DFT results

Crystal	Symmetry	Functional	Remark	Result	experimental value
anorpiment (As2S3)	P-1	rev-vdW-DF2	-	volume 24.3 Å³/atom	volume = 24.42 Å³/atom (diffraction)
Y2PtZn2	C2/m	r2SCAN	-	theoretical band gap 0.00 eV	-
Cr3NiB2	Fmm2	r2SCAN	-	quadrupole coupling size (B) 1.12 MHz; highest NQR line (B) 0.567 MHz	-
Mg3Hg	P63/mmc	r2SCAN	-	energy of formation -0.15 eV/atom	Mg3Hg (phase not stated): formation enthalpy = -84.5 kJ/mol (298 K, Knudsen effusion mass spectrometry)
CoMn5Ti6	Immm	r2SCAN	-	volume 13.5 Å³/atom	-
hexagonal YB2(10-11)/cubic V(110) junction	-	r2SCAN+rVV10	-	work of separation 4.30 J/m²; shortest distance across 2.17 Å; contact potential -0.84 eV	-
Br7Cs4Np	C2/m	r2SCAN+U	-	mean Bader basin volume (Cs) 40.6 Å³; mean Bader basin volume (Np) 21.9 Å³; mean Bader basin volume (Br) 44.4 Å³	-
B2O6Sr3	C2/m	r2SCAN	-	elastic constant (C46) 14.5 GPa	-
O6ScTi3	C2/c	r2SCAN+U	-	density 4.19 g/cm³; energy above competing phases 50 meV/atom	-
C5Ru6Th2	P4/mbm	r2SCAN	-	field gradient Vzz (Th) -12.3 ×10²¹ V/m²; field gradient's asymmetry (Th) 0.27; quadrupole coupling size (Th) 926 MHz; highest NQR line (Th) 274 MHz	-
Ru(0001) on Sn-terminated SrSnO3(010)	-	r2SCAN+rVV10	-	spacing 1.89 Å	-
Nb3Co on amorphous SiO2	-	r2SCAN with HSE06 band edges	a learned potential made the glass; doubtful	hole barrier 5.404 eV	-